Computed values

Formula & Space group & Case & Theory & Remark & Result & measured \\
\hline
Li2LaPuF8 & I-4 & - & r2SCAN & - & valence-band separation E$_{v1}$ − E$_{v2}$ within the VBM spin channel 0.32 eV & - \\
La$_2$Mo$_3$O$_{12}$ & C2/c, #15 & - & HSE06 & - & high-frequency dielectric constant ε$_∞$ 3.64; optical index n 1.91; optical birefringence 0.012; below-bandgap Fresnel reflectance 0.097; electronic polarizability 28.9 Å³ per formula unit & - \\
ordered Zr$_{0.5}$Ti$_{0.5}$Se$_2$ & P2/m, #10 & - & r²SCAN+rVV10 & - & exfoliation energy 19.9 meV/Å²; non-dispersion part of the exfoliation energy 4.82 meV/Å² & - \\
C$_8$H$_7$NO$_4$S & P$\bar{1}$, #2 & - & r²SCAN+rVV10 shifted to the HSE06 gap & - & calculated absorption edge offset above E$_g$ 0.05 eV; threshold energy for direct absorption of 10 per micrometer 2.81 eV; α at 589 nm (direct transitions only) 0.00 per μm; theoretical maximum power conversion efficiency of a 0.5 μm thick solar cell from direct absorption 7.5 % & - \\
MgZnTe2 & Pmn21 & - & r²SCAN+rVV10 and r²SCAN & signs depend on the cell's orientation & d15 coefficient 3.8 pC/N; d24 coefficient 4.0 pC/N; d31 coefficient 0.9 pC/N; d32 coefficient 1.7 pC/N; d33 coefficient -2.4 pC/N & - \\
ZrS$_2$/MoSe$_2$ bilayer & - & - & r²SCAN+rVV10 & - & E$_b$ 15.5 meV/Å²; interlayer spacing 3.44 Å; interface dipole (ID) 0.0928 eV & - \\
Na2Ir(OH)6 & P-1 & (010) surface, ending in H over O, from the bulk band edges & r²SCAN+rVV10 & - & surface electron affinity 3.15 eV & - \\
AuRh2Se4 & Fd-3m & - & r2SCAN & - & mean Au Bader volume 26.1 Å^3; mean Rh Bader volume 15.7 Å^3; mean Se Bader volume 22.2 Å^3 & - \\
Ag$_2$CdSiSe$_2$S$_2$ & C2, #5 & Se monovacancy & r²SCAN with HSE06 band edges & - & 300 K emission peak width (FWHM) for capture of a VBM hole by the +1 charge state 0.39 eV & - \\
MgRh$_2$P & Cmcm, #63 & - & r2SCAN & - & CIELAB lightness L* 70; colour parameter a* 1; yellowness (b*) -1; C* (CIELAB color) 1 & - \\
TiV6Al & Amm2 & - & r2SCAN & - & site-projected magnetic moment of Ti 0.03 μB & - \\
BaCu3GaS4 & P3221 & - & r²SCAN + spin-orbit coupling & - & electronic band gap at the r2SCAN+SOC level 1.47 eV & band gap = 2.2 eV (UV-vis diffuse reflectance) \\
WSe2 & P-6m2 & - & r²SCAN shifted to the HSE06 gap + spin-orbit coupling & - & long-wavelength limit of the optical refractive index n$_∞$ 3.27; high-frequency dielectric constant ε$_∞$ 10.7; index of refraction at 589 nm 3.82; Δn (long-wavelength limit) 0.744; optical birefringence at 589 nm 1.254; threshold energy for direct absorption of 1 per micrometer 1.71 eV & WSe2 (P63/mmc): refractive index = 4.5 (at 589 nm, only one index listed); WSe2 (layered, uniaxial, P63/mmc): size of the birefringence = 1.34 (at 1550 nm, optically negative, spectroscopic ellipsometry) \\
perovskite NaOsO$_3$ & - & - & vdW-DF3-opt2 & - & volume 10.8 Å³ per atom & - \\
BaAlSi5O2N7 & P1 & - & r2SCAN & - & CBM effective mass 0.59 m₀ & - \\
RbCu$_2$VS$_4$ & Ama2, #40 & - & r2SCAN & - & ΔE$_f$ -0.99 eV atom⁻¹ & - \\